DFT results

MnFe2Ir [P4/mmm, tetragonal] by r2SCAN meta-GGA -> electric field gradient V_zz at Mn 2.04 ×10²¹ V/m², manganese electric field gradient (EFG) asymmetry parameter 0.00, Mn quadrupolar coupling constant C_Q (absolute value) 16.2 MHz, highest NQR transition frequency for Mn 4.87 MHz, electric field gradient V_zz at Fe -3.44 ×10²¹ V/m²
HfRhIrIn [I-4m2, tetragonal] by r2SCAN meta-GGA -> mean imaginary dielectric constant ε₂ due to interband transitions at wavelengths of 800 to 2500 nm 15
TiN(001) on N-ended TaN(11−21) (ε-TaN structure) by r²SCAN+rVV10 -> interface separation energy 2.13 J/m^2, W_adh (upper limit 2 × metal surface energy) 2.13 J/m^2, equilibrium wetting angle θ_eq 79 deg, interfacial spacing d 1.78 Å
KHoW2O8 [C2/c], (001) surface, ending in O over O and O by r2SCAN meta-GGA (remark: 4f levels left out) -> energy of filled surface states above the top of the valence band 0.44 eV, azimuthally averaged tensile surface stress 1.5 N/m
titanium digermanide (010) [Fddd] on top of rhodium trifluoride (0001) [R-3c] by r²SCAN+rVV10 (remark: this method failed a lab check: work of separation) -> work of separation per unit area 3.10 J/m^2
tetragonal barium molybdate by vdW-DF3-opt2, under hydrostatic pressure -> bulk modulus K 64 GPa; vs measured: bulk modulus = 56 GPa (scheelite, high-pressure synchrotron powder X-ray diffraction)
GeSi7C2 [Imm2], +0.75% shear strain between [010] and [001] by r²SCAN-L -> electronic DOS in a window of about ±0.2 eV centered on the Fermi energy 0.053 states/eV per atom
cobalt metagermanate [R-3, rhombohedral] by HSE06 hybrid DFT -> theoretical smallest direct gap 3.97 eV
AgMg2InTe4 [I-42m, tetragonal], carriers: holes by PBEsol, with HSE06's band energies -> acoustic scattering fraction of the p-type resistivity ρ_ac/ρ (nearest 5%) 10 %, density of states effective mass m*_d of holes from HSE06 bands 1.02 m0
ordered Cd0.5Hg0.5S [P3m1, trigonal], 3/3 superlattice by r2SCAN meta-GGA -> crystal density 6.085 g/cc, mean nearest-neighbour (NN) spacing 2.554 Å, a 4.180 Å, c 20.40 Å, mean separation ⟨d⟩ between cadmium and its 4 closest neighbors 2.549 Å, mean separation ⟨d⟩ between mercury and its 4 closest neighbors 2.564 Å
C9H5N3 [P21/c, monoclinic] by r²SCAN+rVV10 -> 2p orbital population per C atom (occupied states) 2.6, occupied C 2p band center relative to the valence band maximum -4.68 eV, 1s orbital population per H atom (occupied states) 0.7, occupied H 1s band center relative to the valence band maximum -5.38 eV, 2p orbital population per N atom (occupied states) 3.5, occupied N 2p band center relative to the valence band maximum -3.48 eV
LiIn5O8 [F-43m, cubic] by r2SCAN meta-GGA -> electron effective mass for density of states calculations 0.23 m0, effective density of states at the conduction band edge at 300 K 2.7e+18 per cm³, splitting between the lowest and second-lowest conduction bands 4.30 eV, hole effective mass m_h* 13 m0, effective hole mass for density of states calculations 43 m0, N_v at 300 K 7.1e+21 per cm³
MnAu5 [P4/mmm] by r2SCAN meta-GGA -> real part of the dielectric function at 633 nm -12, absorptive part ε_2 of the complex permittivity for 633 nm light 6.4
WRu7 [P-6m2, hexagonal] by r2SCAN meta-GGA -> thermal pressure coefficient along the a axis at 300 K 5.4 MPa/K, temperature derivative of thermal pressure in the b direction at 300 K 5.4 MPa/K, compressive thermal stress along c per unit temperature rise in a fixed cell at 300 K 7.4 MPa/K
SrB2O4 [Pbcn], interstitial H, in the growth that favours it most by r²SCAN with HSE06 band edges -> formation energy ΔE_f with the Fermi level at the center of the bandgap 1.46 eV
β-silicon nitride, interstitial Cr diffusion, singly positive, unpaired electrons: 5 by HSE06 hybrid DFT (remark: this method missed its lab check) -> migration barrier along [0 0 1] 0.11 eV
gallium(II) sulfide [R-3m, rhombohedral] by G0W0 with spin-orbit coupling -> theoretical band gap E_g 2.6 eV; vs measured: GaS (3-layer polytype, R-3m): band gap = 2.55 eV (film, room-temperature photoluminescence)
Rb4ThMo4O16 [C2/c, monoclinic], Rb monovacancy (V(Rb)), 8f site at (0.23, 0.25, 0.65), most favorable growth conditions for the defect by r²SCAN with HSE06 band edges -> ΔE_f(q = +1) with the Fermi energy at the VBM 1.48 eV, ΔE_f(q = 0) with the Fermi energy at the VBM 2.02 eV, ΔE_f(q = -1) with the Fermi energy at the VBM 3.43 eV
A-type dysprosium oxide, C dopant on an O site (C(O)), 1a position (0, 0, 0), optimal growth conditions for forming this defect by r²SCAN with HSE06 band edges (remark: further charges may be stable) -> ΔE_f(q = -2) with the Fermi energy at the VBM 9.31 eV
Cd4BeS5(132) slab [I-4, tetragonal], S-terminated, with Cd4BeS3 beneath, from the bulk band edges by HSE06 hybrid DFT -> surface electron affinity χ 4.1 eV
Sc5As4S [Immm, orthorhombic] by r2SCAN meta-GGA -> plasma energy ħω_p along a 3.5 eV, plasma frequency along the b axis 3.6 eV, plasma energy along the c axis 3.4 eV
GdBiFe2O6 [Pmn21, orthorhombic] by HSE06 hybrid DFT -> theoretical band gap E_g 3.1 eV; vs measured: GdBiFe2O6 (alloy, Pnma): band gap = 1.8 eV (UV-vis absorption)
ZnInAlTe4 [I-4], at 600 K by r²SCAN+rVV10 -> intragrain lattice thermal conductivity along a for a grain size of 100 nm 1.4 W/m-K, κ_L ∥ b (within one 100 nm grain) 1.4 W/m-K, phonon thermal conductivity in the c direction inside one 100 nm grain 1.6 W/m-K
Ba2Pd3CuSb4 [P-4m2, tetragonal] by r2SCAN meta-GGA -> crystal density 7.79 g/cc
LaNi2Ge2 [I4/mmm, tetragonal] by r2SCAN meta-GGA -> CIE L* 70, CIELAB a* 1, yellowness (b*) 1, C* (CIELAB color) 1
C3H10CaCl2N2O4 [P-1], electrons by r²SCAN+SOC (remark: The electrons are so heavy that they may hop rather than move in bands, which the calculation assumes) -> Seebeck coefficient S at T = 900 K and doping concentration 1e+18 cm⁻³ -796 μV/K, Seebeck coefficient S at T = 900 K and doping concentration 1e+19 cm⁻³ -598 μV/K, Seebeck coefficient S at T = 900 K and doping concentration 1e+20 cm⁻³ -400 μV/K, Seebeck coefficient S at T = 900 K and doping concentration 1e+21 cm⁻³ -202 μV/K
Ca2AlNbO6 [I4/m, tetragonal] by r2SCAN meta-GGA -> lowest Γ-point phonon frequency excluding acoustic modes (imaginary reported as negative) -99.26 1/cm
WO2F [C2/c] by r²SCAN+U (remark: without LO-TO splitting) -> maximum zone-center phonon frequency (no LO-TO splitting) 934 1/cm
NaLaMgTeO6 [P21/m, monoclinic] by r2SCAN meta-GGA -> band gap pressure coefficient 56.2 meV/GPa, theoretical slope of E_g versus the natural logarithm of volume -7.38 eV, theoretical rate of change of the minimum vertical gap with the natural logarithm of volume -7.52 eV, B 131 GPa
BaSbAsO6 [P312, trigonal] by HSE06+BSE -> exciton binding energy (lowest direct state) 0.693 eV, refractive index at 589 nm including excitonic effects 1.934
SrIr2Si2 [P4/nmm, tetragonal] by r2SCAN meta-GGA -> atomic volume 18 Å³/atom
RbNaPuS3 [P21/m, monoclinic] by r²SCAN+rVV10 -> magnetization 0.29 T